First-principles data

PBEsol gives a Ge atom occupying an Al lattice site (Ge_Al) in Pu3Al (space group P4mm) (1 out of 8) a unit cell dimension a of 4.556 Å, a unit cell dimension c of 3.767 Å, an average bond length at the dopant site (12 nearest neighbors) of 3.075 Å and a change in average atomic volume of 0.029 %. r2SCAN+rVV10 gives TaWMo2Se8 (space group P-6m2) ((0001) in-plane biaxial strain of -3%) a unit cell dimension a of 3.247 Å, a unit cell dimension c of 26.46 Å, a mass density of 8.171 g/cm3, a ⟨dNN⟩ of 2.528 Å, a distance from molybdenum to the closest atom in its first coordination shell of 2.517 Å and a longest Mo–neighbour distance in the first coordination sphere of 2.518 Å. PBEsol predicts that Ag substituting for In in CePd2In (space group P63/mmc) (1 in 8) has a unit cell dimension a of 4.591 Å, a unit cell dimension c of 8.866 Å, an average bond length at the dopant site (6 nearest neighbors) of 2.766 Å and a change in average atomic volume of -0.502 %. r2SCAN gives a Be atom occupying a Ge lattice site (Be_Ge) in Ga2GeO5 (space group Pnnm) (1 out of 4) a unit cell dimension a of 8.012 Å, a b-axis length of 8.285 Å, a unit cell dimension c of 5.837 Å, an average bond length at the dopant site (4 nearest neighbors) of 1.627 Å and a change in average atomic volume of -1.449 %. r2SCAN gives Mg2Pd3As (space group C2/m) a unit cell dimension a of 7.719 Å, a b-axis length of 4.458 Å, a unit cell dimension c of 5.430 Å, a mass density of 7.870 g/cm3, a ⟨dNN⟩ of 2.706 Å and a mean separation ⟨d⟩ between arsenic and its 8 closest neighbors of 2.719 Å. In experiments on Ca4PrO(BO3)3 (Cm), a = 8.135, b = 16.067, c = 3.602 Å (295 K, powder XRD, on the paper's own axes). r2SCAN0 predicts that Ca4PrO(BO3)3 (space group Cm) has a unit cell dimension a of 8.111 Å, a b-axis length of 15.949 Å, a unit cell dimension c of 3.605 Å and an interaxial angle β of 101.44 degrees. PBEsol gives PoS (space group P1) a unit cell dimension a of 4.043 Å, a b-axis length of 4.280 Å and a unit cell dimension c of 10.79 Å. r2SCAN predicts that LiScPdGe (space group P-43m) (-1% biaxial strain in the (111) plane) has a unit cell dimension a of 6.373 Å, a mass density of 5.929 g/cm3, a ⟨dNN⟩ of 2.631 Å and a strain along the (111) plane normal of 1.018 %. When RhGa (Pm-3m) is measured, a = 3.003 Å (diffraction). PBE0 predicts that B2 RhGa has a unit cell dimension a of 2.999 Å. HSE06 gives NaMoIn2F6 (space group I4/mmm) a unit cell dimension a of 6.144 Å, a unit cell dimension c of 8.700 Å, a mass density of 4.678 g/cm3 and a ⟨dNN⟩ of 2.283 Å. r2SCAN predicts that a Rb atom occupying a Ba lattice site (Rb_Ba) in BaSrPt2Ga2 (space group P-3m1) (1 out of 4) (remark: doubtful: the k-mesh, or the interpolation on it, may be too coarse) has a unit cell dimension a of 4.322 Å, a unit cell dimension c of 9.491 Å, an average bond length at the dopant site (12 nearest neighbors) of 3.564 Å and a change in average atomic volume of 1.479 %. In experiments on LiEuPSe4 (Ama2), a = 10.559, b = 10.415, c = 6.492 Å (crystal structure refinement, on the paper's own axes). BEEF-vdW predicts that LiEuPSe4 (space group Ama2) has a unit cell dimension a of 9.844 Å, a b-axis length of 10.050 Å and a unit cell dimension c of 7.696 Å. Experiment gives Fe3Si (Fm-3m) a = 5.662 Å (D03, XRD). optB88-vdW predicts that Fe3Si (space group Fm-3m) has a unit cell dimension a of 5.598 Å. r2SCAN gives Sr2CN2F2 (space group P-3m1) a unit cell dimension a of 4.032 Å, a unit cell dimension c of 8.355 Å, a mass density of 3.574 g/cm3 and a ⟨dNN⟩ of 1.953 Å. r2SCAN gives SiGe (space group P21) (-1% uniaxial strain along [100]) a unit cell dimension a of 5.748 Å, a b-axis length of 6.952 Å, a unit cell dimension c of 5.824 Å, a mass density of 4.311 g/cm3, a ⟨dNN⟩ of 2.405 Å and a distance from germanium to the closest atom in its first coordination shell of 2.401 Å. r2SCAN predicts that an Al atom occupying a B lattice site (Al_B) (site 2 of 2) in β-HgB4O7 (1 out of 16) has a unit cell dimension a of 10.80 Å, a b-axis length of 4.428 Å, a unit cell dimension c of 4.243 Å, an average bond length at the dopant site (4 nearest neighbors) of 1.735 Å and a change in average atomic volume of 3.117 %. r2SCAN+D3(BJ) gives an I atom occupying a Se lattice site (I_Se) (next to 2 Bi and 1 Sb) in BiSbSe2Te (space group P-1) (1 out of 12) a unit cell dimension a of 4.253 Å, a b-axis length of 7.288 Å, a unit cell dimension c of 10.29 Å, an average bond length at the dopant site (3 nearest neighbors) of 3.193 Å and a change in average atomic volume of 2.904 %. r2SCAN predicts that Ta4Au (space group I4/m) has a unit cell dimension a of 7.151 Å, a unit cell dimension c of 3.491 Å, a mass density of 17.13 g/cm3, a ⟨dNN⟩ of 2.834 Å, a distance from gold to the closest atom in its first coordination shell of 2.896 Å and a longest Au–neighbour distance in the first coordination sphere of 3.491 Å. HSE06 predicts that Cd4Hg2SeSTe4 (space group C222) ((001) in-plane biaxial strain of +1%) has a unit cell dimension a of 6.462 Å, a b-axis length of 19.23 Å, a unit cell dimension c of 6.314 Å, a mass density of 6.231 g/cm3, a ⟨dNN⟩ of 2.725 Å and a distance from selenium to the closest atom in its first coordination shell of 2.712 Å. r2SCAN predicts that TaVB4 (space group Immm) has a unit cell dimension a of 3.043 Å, a b-axis length of 5.267 Å, a unit cell dimension c of 6.380 Å, a mass density of 8.938 g/cm3 and a ⟨dNN⟩ of 1.955 Å. r2SCAN predicts that As substituting for O (next to 4 Ca) in Ca2Ta2O7 (space group Fd-3m) (1 in 28) has a unit cell dimension a of 10.57 Å, an average bond length at the dopant site (4 nearest neighbors) of 2.611 Å and a change in average atomic volume of 3.418 %. r2SCAN gives Ir3Pt2Al5 (space group P4/mmm) a unit cell dimension a of 2.930 Å, a unit cell dimension c of 16.14 Å, a mass density of 13.21 g/cm3, a ⟨dNN⟩ of 2.616 Å, a distance from platinum to the closest atom in its first coordination shell of 2.664 Å and a longest Pt–neighbour distance in the first coordination sphere of 3.349 Å. r2SCAN gives a vanadium atom occupying a Hf lattice site in HfAsP (space group P4/nmm) (1 out of 8) a unit cell dimension a of 3.611 Å, a unit cell dimension c of 7.875 Å, an average bond length at the dopant site (9 nearest neighbors) of 2.639 Å and a change in average atomic volume of -1.925 %. HSE06 predicts that MgZnSeTe (space group I212121) (at 8 GPa) has a unit cell dimension a of 5.863 Å, a b-axis length of 5.856 Å, a unit cell dimension c of 11.44 Å, a mass density of 5.012 g/cm3, a ⟨dNN⟩ of 2.460 Å and an average Mg-site bond length (4 nearest neighbors) of 2.569 Å. r2SCAN gives La2Ni4GeSb3 (space group P-4m2) a unit cell dimension a of 4.404 Å and a unit cell dimension c of 10.01 Å. In experiments on SnSe2 (P-3m1), a = 3.811 Å (CdI2 type (C6)). RPBE gives CdI2-type SnSe2 (remark: it relaxed far from the starting structure) a unit cell dimension a of 3.912 Å and a unit cell dimension c of 8.354 Å. r2SCAN predicts that V2MnSn5Si (space group C2) ((001) in-plane biaxial strain of +2.4%) has a unit cell dimension a of 5.512 Å, a b-axis length of 9.334 Å, a unit cell dimension c of 7.044 Å, a mass density of 7.134 g/cm3, a ⟨dNN⟩ of 2.674 Å and a distance from manganese to the closest atom in its first coordination shell of 2.483 Å. PBEsol gives InAlSe2 (space group C2/c) a unit cell dimension a of 10.10 Å, a b-axis length of 8.109 Å, a unit cell dimension c of 6.174 Å, a mass density of 4.947 g/cm3, a ⟨dNN⟩ of 2.589 Å and a β angle of the conventional unit cell of 127.3 degrees. r2SCAN gives Pb2CGe (space group R3m) (+1.5% uniaxial strain along [0001]) a unit cell dimension a of 4.076 Å, a unit cell dimension c of 21.18 Å, a mass density of 8.157 g/cm3, a ⟨dNN⟩ of 2.433 Å, a distance from carbon to the closest atom in its first coordination shell of 2.306 Å and a longest C–neighbour distance in the first coordination sphere of 2.450 Å. Experiment gives RbCN (Cc) a = 7.8, b = 4.876, c = 9.527 Å (4 K, neutron powder diffraction, on the paper's own axes). Experiment gives RbCN (cubic, Fm-3m) at ambient pressure a density of 2.32 g/cm³. PBEsol predicts that monoclinic RbCN (space group Cc) (pressure: 0.5 GPa) has a unit cell dimension a of 7.684 Å, a b-axis length of 4.624 Å, a unit cell dimension c of 8.942 Å, a mass density of 2.474 g/cm3, a ⟨dNN⟩ of 1.768 Å and an average Rb-site bond length (8 nearest neighbors) of 3.139 Å. r2SCAN gives a Ga atom occupying a Zn lattice site (Ga_Zn) in Nb6WZn (space group I4/mmm) (1 out of 4) a unit cell dimension a of 4.629 Å, a unit cell dimension c of 12.96 Å, an average bond length at the dopant site (8 nearest neighbors) of 2.818 Å and a change in average atomic volume of 0.095 %. r2SCAN gives Ra substituting for Cs in Cs2NaFeBr6 (space group I4/mmm) (1 in 6) (remark: not the ground state) a unit cell dimension a of 7.723 Å, a unit cell dimension c of 10.88 Å, an average bond length at the dopant site (12 nearest neighbors) of 3.751 Å and a change in average atomic volume of -1.180 %.